Calculated properties

Cs4Zr6BBr17 (space group P-421m) by r2SCAN+rVV10 -> nearest neighbours (Zr–B) 2.33 Å, nearest neighbours (Zr–Br) 2.68 Å, nearest neighbours (Cs–Br) 3.37 Å
Sc₆Rh₅Ir (space group Cmmm) by r2SCAN -> mean Bader charge (Sc) 1.59 e, mean Bader charge (Rh) -1.51 e, mean Bader charge (Ir) -1.95 e
zinc monoxide (ZnO), Li interstitial (Liᵢ) by HSE06 -> net spin moment (charge +1) 0 μB
Ba₂SrSn₂O₇ (space group I4/mmm) by r2SCAN -> distance to the next valence band 0.00 eV
InAlS₃ (space group Cmc2₁) by r2SCAN+rVV10 -> electron effective mass 0.41 m_e
BaYPd₄ (space group F4̄3m) by LDA -> calculated band gap 0.00 eV
uranium monoantimonide (USb) (space group Pm3̄m) by rVV10 -> density of states within about 0.2 eV of the Fermi level 1.441 states/eV per atom, mean Fermi velocity 1.288 10⁵ m/s, spin polarisation near the Fermi level 82.27 %, shear modulus (Hill average) 29.03 GPa, Young's modulus (Hill average) 77.30 GPa, elastic constant C11 121.8 GPa
MgZn₃O₄ (space group P4̄m2) by HSE06 -> calculated smallest direct gap 2.792 eV [experiment: Mg0.25Zn0.75O (alloy, wurtzite, P63mc): band gap = 3.8 eV (film, 300 K, optical absorption)]
HfZr₂Rh₅ (space group Pbam) by r2SCAN -> unscreened plasma energy of free electrons 3.05 eV, least unscreened plasma energy over polarisations 2.75 eV, lowest plasmon 10.28 eV, sunlight absorbed by an opaque piece 43 %, daylight through a 10 nm film 20 %, width of hyperbolic range 0.00 eV
Rb₂InBiBr₆ (space group R3) by PBEsol+D3 (remark: doubtful: it includes the strain energy of another functional's geometry) -> formation energy -1.37 eV/atom
CoNi₂AgN (space group P4/mmm) by r2SCAN -> interband ε2 (3 eV) 13, interband ε2 (5 eV) 9.1
InGaTe₂ (space group P6₃mc) by HSEsol -> volume 32.8 Å³/atom
YNiBC (space group P4/nmm), holes by HSE06 with spin–orbit coupling -> Seebeck coefficient at 600 K (doping 1e+18 per cm³) -7 μV/K, Seebeck coefficient at 600 K (doping 1e+19 per cm³) -7 μV/K, Seebeck coefficient at 600 K (doping 1e+20 per cm³) -7 μV/K, Seebeck coefficient at 600 K (doping 1e+21 per cm³) -7 μV/K
AlAs₁₋ₓSbₓ (x = 0.375)/AlAs₁₋ₓSbₓ (x = 0.6875) interface grown on AlAs₀.₄₃₇₅Sb₀.₅₆₂₅(110) by HSE06 with spin–orbit coupling -> electron barrier from the first layer into the second 0.039 eV, hole barrier from the first layer into the second -0.207 eV, calculated first layer's gap 1.534 eV, calculated second layer's gap 1.366 eV
Cu2ZnSiS4 (space group Pc), -1% uniaxial strain along [100] by PBEsol -> volume 17.5 Å³/atom [experiment: unstrained Cu2ZnSiS4 (Pmn21): volume = 18.26 Å³/atom (296 K, diffraction)]
LiB2CN (space group Pnma) by r2SCAN -> density 2.83 g/cm³, energy above competing phases 439 meV/atom, cohesive energy 5.65 eV/atom
Y₁₆InRu₁₅O₄₈ (space group P1̄) by r2SCAN -> magnetic moment 0.01 μB/atom
HfTiN (space group Cmmm) by r2SCAN -> volume 13.8 Å³/atom
kermesite (antimony oxysulfide) (space group P1̄), N at the S position (N_S), 2i site at (0.49, 0.31, 0.2), under the growth conditions most favorable for the defect by r2SCAN+rVV10 with HSE06 band edges (remark: further charges may be stable) -> formation energy with Fermi level in mid gap 2.30 eV
MgZnGeO4 (space group P4122), at 300 K by r2SCAN -> lattice thermal conductivity within one 100 nm grain (a) 5.4 W/(m K), lattice thermal conductivity within one 100 nm grain (b) 5.4 W/(m K), lattice thermal conductivity within one 100 nm grain (c) 5.7 W/(m K)
Mn₂CrSe₄ (space group P1̄) by r2SCAN -> states at the Fermi level 0.16 per eV per atom
NdCuSb₂ (space group P4/nmm) by r2SCAN (remark: 4f levels left out) -> calculated band gap with spin-orbit coupling 0.00 eV
Mn₃SbO₈ (space group P6₃mc) by r2SCAN+U -> plasma frequency 1.27 eV, rms Fermi velocity 1.77 ×10⁵ m/s, resistivity times mean free path 56.0 ×10⁻¹⁶ Ω m², lowest plasma frequency 1.19 eV, highest plasma frequency 1.31 eV, resistivity times mean free path along best axis 52.2 ×10⁻¹⁶ Ω m²
pyrochlore Cu₂Hg₂SF₆ by r2SCAN -> interband ε2 (0.5 eV) 7.4, interband ε2 (0.75 eV) 1.2, interband ε2 (1 eV) 0.14, interband ε2 (1.25 eV) 0.04, interband ε2 (1.5 eV) 0.04, interband ε2 (2 eV) 0.83
CoNi (space group P6̄m2) by r2SCAN -> mean Bader basin volume (Co) 10.5 Å³, mean Bader basin volume (Ni) 10.7 Å³
CaB₂C₆ (space group Amm2) by r2SCAN+rVV10 -> shear modulus 85 GPa, Young's modulus 213 GPa
AcCo2Si2 (space group P4/nmm) by r2SCAN -> magnetic moment 0.00 μB/atom
fenaksite (KNaFeSi₄O₁₀) by r2SCAN+U (remark: without LO-TO splitting) -> highest zone-center phonon 1140 cm-1
La₂Cu₃Zn₄Al (space group P4̄m2) by r2SCAN -> calculated band gap 0.00 eV
CuBe3GaO5 (space group R3m) by r2SCAN -> formation energy -2.34 eV/atom
K2CaSn2S4 (space group C2/m) by r2SCAN -> lowest optical phonon at the zone centre (negative if imaginary) 50.26 cm⁻¹
Ba2AuZn2 (space group C2/m) by r2SCAN -> reflectance (450 nm) 46 %, reflectance (550 nm) 59 %, reflectance (633 nm) 68 %, reflectance (650 nm) 68 %